{"formula": "AgSeS", "sg": "P2/m", "xc": "r2SCAN meta-GGA", "wavelength of the reflectance dip [nm]": 560, "reflectance at the dip [%]": 10}
{"formula": "CrMn2AlB4", "sg": "Pmmm", "xc": "r2SCAN meta-GGA", "calculated density [g/cm^3]": 5.36}
{"formula": "Ca2MgO3", "sg": "No. 71", "xc": "TM", "E_f [eV atom⁻¹]": -2.89}
{"formula": "Pd5CuCd4", "sg": "No. 123", "xc": "PET-OMat-S (machine-learned potential)", "lowest Γ-point phonon frequency excluding acoustic modes (imaginary reported as negative) [cm^-1]": 46.07}
{"formula": "Ti2TaCu6", "sg": "P6/mmm", "xc": "r2SCAN meta-GGA", "density of states at the Fermi energy including spin-orbit interaction [per eV per atom]": 0.44, "cohesive energy per atom with spin-orbit coupling (SOC) [eV atom⁻¹]": 4.53}
{"formula": "NdCuSb2", "sg": "P4/nmm", "xc": "r2SCAN meta-GGA", "E_f [eV atom⁻¹]": -0.77}
{"formula": "Ag2Al2TeSe3", "sg": "No. 5", "case": "valence-band holes", "xc": "HSE06+SOC", "maximum power factor per unit relaxation time (PF/τ) for Seebeck magnitudes ≥ 100 μV/K at 300 K [×10¹⁰ W/(m K² s)]": 13}
{"formula": "Y15Pt16AuP16", "sg": "No. 42", "case": "no spin", "xc": "r2SCAN meta-GGA", "E_f [eV atom⁻¹]": -1.43}
{"formula": "Ba2YInSe5", "sg": "No. 36", "case": "on the r2SCAN+rVV10 structure", "xc": "G0W0@HSE06", "computed E_g^dir [eV]": 2.69, "measured": "band gap 2.31 eV (powder, diffuse reflectance)"}
{"formula": "Ba3WO6", "sg": "C2/m", "xc": "DFT (PBEsol)", "remark": "without LO-TO splitting", "highest optical phonon frequency at Γ [cm^-1]": 778}
{"formula": "post-perovskite Al2O3", "xc": "MACE-MPA-0 (machine-learned potential)", "E_f [eV atom⁻¹]": -2.88, "measured": "Al2O3 (phase not stated): formation enthalpy -3.474 eV/atom (298.15 K)"}
{"formula": "CsK2BiO4", "sg": "No. 121", "case": "at 5 GPa", "xc": "vdW-DF3-opt2", "computed smallest direct gap [eV]": 1.827}
{"formula": "CsAgS", "sg": "No. 63", "xc": "HSE06 hybrid DFT", "computed E_g^dir [eV]": 3.27, "bandgap calculated with spin–orbit coupling (SOC) [eV]": 2.95}
{"formula": "InAlGa2O6", "sg": "No. 8", "xc": "DFT (PBEsol)", "remark": "without LO-TO splitting", "highest optical phonon frequency at Γ [cm^-1]": 728}
{"formula": "Mg14MnFeO16", "sg": "Pmmm", "xc": "HSE06 hybrid DFT", "computed E_g [eV]": 3.43}
{"formula": "K4PdAs2S8", "sg": "P-1", "xc": "r²SCAN+rVV10", "electron effective mass for density of states calculations [m_e]": 2.1, "N_c at 300 K [cm^-3]": 7.8e+19, "energy separation to the next conduction band [eV]": 0.53, "effective mass (holes) [m_e]": 3.6, "effective hole mass for density of states calculations [m_e]": 4.8, "hole effective density of states (Nv) at 300 K [cm^-3]": 2.6e+20}